{"formula": "MgCdTeSe", "sg": "R3m", "xc": "r2SCAN+rVV10", "remark": "without LO-TO splitting", "highest Γ-point phonon frequency [cm-1]": 248}
{"formula": "C10H24Mn2O14", "sg": "P-1", "xc": "r2SCAN with spin–orbit coupling", "magnetic anisotropy energy density [MJ/m³]": 0.028, "magnetic anisotropy energy (MAE) [meV per magnetic atom]": 0.038}
{"formula": "Ag2PdCl4 (silver tetrachloropalladate)", "sg": "Cmce", "xc": "DFT (r2SCAN)", "distance to the convex hull [meV/atom]": 2, "cohesive energy [eV atom⁻¹]": 2.80, "density ρ [g cm⁻³]": 4.66}
{"formula": "Sr2CaTe3", "sg": "P-3m1", "xc": "r2SCAN+rVV10", "C11 [GPa]": 68.5, "C12 [GPa]": 19.4, "C13 [GPa]": 26.6, "C33 [GPa]": 62.1, "C44 [GPa]": 32.3, "C14 [GPa]": 10.2}
{"formula": "CsAlVF6", "sg": "Imma", "xc": "r2SCAN+U", "magnetic polarization J [T]": 0.26}
{"formula": "KCoAlCl6", "sg": "C2", "xc": "r2SCAN+U+rVV10", "average partial charge on potassium by Bader partitioning [e]": 0.88, "average partial charge on cobalt by Bader partitioning [e]": 1.28, "average partial charge on aluminum by Bader partitioning [e]": 2.47, "average partial charge on chlorine by Bader partitioning [e]": -0.77}
{"formula": "Rb2K2AuBr2Cl", "sg": "P2/m", "case": "+3.6% biaxial strain in the (001) plane", "xc": "DFT (r2SCAN)", "volume per atom [Å³ per atom]": 38.9}
{"formula": "Ti3Pt2NiSi3", "sg": "P3m1", "xc": "SCAN", "heat of formation [eV atom⁻¹]": -1.08}
{"formula": "La3Ga5SnO14", "sg": "P321", "case": "-3% biaxial strain in the (0001) plane", "xc": "hybrid DFT (HSE06)", "strain perpendicular to the (0001) plane [%]": 2.255}
{"formula": "Mg3Fe3(PO4)4", "sg": "P1", "xc": "r2SCAN+U and HSE06", "εs": 5.9}
{"formula": "NiSeO3 (nickel selenite)", "sg": "Pnma", "xc": "r2SCAN+U", "distance to the convex hull [meV/atom]": 17, "density ρ [g cm⁻³]": 5.59}
{"formula": "Mo5Ru3Ni2", "sg": "Cm", "case": "at 10 GPa", "xc": "HSE12s", "calculated VBM–CBM gap [eV]": 0.00}
{"formula": "Hg3Zn2Se2Te3", "sg": "Imm2", "xc": "DFT (r2SCAN)", "remark": "doubtful: two programs disagree under PBEsol", "cell parameter along the c axis [Å]": 31.20}
{"formula": "Rb3Hg2Cl7", "sg": "I4/mmm", "xc": "r2SCAN+rVV10 shifted to the HSE06 gap", "long-wavelength refractive index": 1.84, "clamped-ion dielectric permittivity ε(∞)": 3.37, "index of refraction at 589 nm": 1.91, "optical anisotropy Δn in the long-wavelength limit": 0.004, "589 nm birefringence": 0.011, "photon energy hν at the 1 per micron onset of direct absorption [eV]": 3.01}
{"formula": "YIn6GaN8", "sg": "P3m1", "xc": "DFT (PBEsol)", "heat of formation [eV atom⁻¹]": -0.22}
{"formula": "SbOF3", "sg": "Imma", "xc": "r2SCAN+rVV10", "me*[100] [m₀]": 0.40, "b-axis electron effective mass [m₀]": 0.65, "electron effective mass along c [m₀]": 0.75}
{"formula": "O1-lithium titanium disulfide", "xc": "DFT (r2SCAN)", "zz component of the Li electric-field-gradient tensor in its principal axis system [×10²¹ V/m²]": -0.03, "zz component of the Ti electric-field-gradient tensor in its principal axis system [×10²¹ V/m²]": -2.20, "EFG asymmetry parameter η at the Ti site": 0.00, "magnitude of the Ti quadrupole coupling constant [MHz]": 13.1, "highest-frequency Ti NQR line [MHz]": 2.81, "zz component of the S electric-field-gradient tensor in its principal axis system [×10²¹ V/m²]": -0.34}
{"formula": "Er4Zr3O12", "sg": "P-1", "case": "Re at the Zr position (Re_Zr)", "xc": "the study of a defect in HSE06 (with r2SCAN's lattice and size correction)", "remark": "4f levels left out", "HSE06 donor ionization energy [eV]": 3.02, "acceptor transition level of the defect above the valence band maximum (HSE06) [eV]": 4.86, "HSE06 trap depth of the deepest defect level, relative to the nearest band edge [eV]": 2.86}
{"formula": "AgNpH2Cl8", "sg": "P-1", "xc": "r2SCAN+rVV10 shifted to the HSE06 gap", "refractive index n in the crystallographic c direction at λ = 589 nm": 1.49, "index of refraction at 589 nm along a principal axis tilted 12° from a": 1.93, "refractive index for 589 nm light polarised at an angle of 10° to the b-axis": 2.00}
{"formula": "BeCdSi2P4", "sg": "I-4", "case": "Li at the Cd position (Li_Cd)", "xc": "r2SCAN with HSE06 band edges", "(0/-1) CTL above the VBM [eV]": 0.05, "(0/-1) CTL below the CBM [eV]": 2.01}
{"formula": "MgSn(BO3)2", "sg": "R-3", "case": "Sn on the Mg site (Sn_Mg), in the growth that favours it most", "xc": "r2SCAN with HSE06 band edges", "remark": "further charges may be stable", "formation energy at the VBM for charge state +2 [eV]": -5.74, "formation energy at the VBM for charge state +1 [eV]": -1.67, "formation energy at the VBM for charge state 0 [eV]": 2.29}
{"formula": "Cu2Al2Se3S", "sg": "C2", "xc": "DFT (r2SCAN)", "remark": "signs depend on the cell's orientation", "SHG coefficient d22 [pm/V]": 3.83}
{"formula": "Au3Zn [R1]", "xc": "DFT (r2SCAN)", "bare conduction-electron plasma energy Ep [eV]": 4.83, "localized surface plasmon resonance quality factor −ε1/ε2 at 633 nm": 2.0, "solar-weighted absorptance of an optically thick sample [%]": 22, "luminous transmittance of a 10 nm thick film [%]": 36, "energy width ΔE of the hyperbolic window [eV]": 0.00, "average interband dielectric loss factor ε″ over the 800–2500 nm band": 75}
{"formula": "c-boron nitride", "case": "+2.4% biaxial strain in the (110) plane", "expt.": "BN (hexagonal (layered), P63/mmc): smallest direct gap = 6.42 eV (film, 300 K, photocurrent excitation spectroscopy)", "xc": "mBJ", "calculated lowest direct band-gap energy E_dir [eV]": 9.614}